Calculated properties

Crystal & Symmetry & Case & Method & Remark & Cell volume per atom [A^3/atom] & lab value \\
\hline
rhombohedral SrPd12Si6 & R-3m & - & DFT (r2SCAN) & - & 16.1 & - \\
CaAgGaTe3 & Cm & - & DFT (r2SCAN) & - & 35.0 & - \\
trigonal TiNbAlC & P-3m1 & - & DFT (r2SCAN) & - & 14.2 & - \\
monoclinic NbMo2S3Se3 & Cm & - & GFN1-xTB (tight binding) & - & 17.8 & - \\
monoclinic Pb2BiTaO6 & C2/m & biaxial ε∥ = -2%, (100) plane & MACE-MPA-0 (machine-learned potential) & - & 15.1 & - \\
monoclinic Au3Ag2 & C2/m & - & MACE-MPA-0 (machine-learned potential) & - & 18.0 & - \\
monoclinic FeSO3·3H2O & P2_1/c & - & r2SCAN+U+rVV10 & - & 8.9 & - \\
CsKC2N10O4 & P1 & - & DFT (r2SCAN) & - & 15.3 & - \\
rhombohedral LiAg2AsBr6 & R3 & - & r2SCAN+rVV10 & - & 26.4 & - \\
CsThIr4Ge4 & P4/nmm & - & DFT (PBEsol) & - & 21.1 & - \\
Zr7Co2Pt2 & Imm2 & - & DFT (r2SCAN) & - & 19.7 & - \\
rhombohedral SrZrN2 & R-3m & - & hybrid DFT (HSE06) & - & 14.4 & - \\
double perovskite La2FeCoO6 & R-3 & - & hybrid DFT (HSE06) & - & 11.4 & - \\
cubic Zn2Si & Fm-3m & biaxial ε∥ = -1%, (001) plane & OFR2 & - & 16.3 & - \\
cubic BaSrCaRuO6 & F-43m & - & r2SCAN+rVV10 & not the ground state & 14.0 & - \\
trigonal Tl3Mg2NiF9 & P-3m1 & - & r2SCAN+U & - & 13.6 & - \\
VNiAu & I4mm & - & DFT (r2SCAN) & - & 13.8 & - \\
Sr2Cu3O5 & Cmmm & - & SevenNet-0 (machine-learned potential) & - & 13.6 & - \\
Cu2ZnSi0.875Ge0.125S4 & Pmn2_1 & random substitutional alloy & DFT (r2SCAN) & - & 18.0 & - \\
Ce2NiO2Se2 & P-4m2 & - & DFT (r2SCAN) & - & 17.8 & - \\
orthorhombic CaPdAl & Imma & - & DFT (r2SCAN) & - & 19.3 & - \\
triclinic TaNbTe4 & P1 & - & r2SCAN+rVV10 & - & 26.6 & - \\
Cu2CdGeTe1.5Se2.5 & I-42m & random substitutional alloy & r2SCAN+rVV10 & - & 24.7 & - \\
DyNiSn & Pnma & - & DFT (r2SCAN) & - & 20.1 & volume = 20.26 Å³/atom (diffraction) \\
half-Heusler HfPtGe & - & - & SCAN & - & 18.7 & - \\
TbNi2Zn9 & I41/amd & - & DFT (r2SCAN) & - & 14.5 & - \\
tetragonal K3Na2AuO2Te & P-4m2 & biaxial ε∥ = -2%, (001) plane & r2SCAN+D4 & - & 25.7 & - \\
orthorhombic Ba (barium) & Fddd & - & DFT (r2SCAN) & - & 65.8 & Ba (Im-3m): volume = 62.50 Å³/atom (5 K, diffraction) \\
YInGa2N4 & I-4 & - & optB88-vdW & - & 14.4 & - \\
Sc2HfZr3Zn6 & I4mm & -2% biaxial strain in the (001) plane & DFT (PBEsol) & - & 17.6 & - \\
MgCdSc4O2 & R-3m & 1 + 1 superlattice & HISS & - & 16.8 & - \\
In2GaAs3 & C2/m & at 1 GPa & DFT (PBEsol) & - & 21.4 & - \\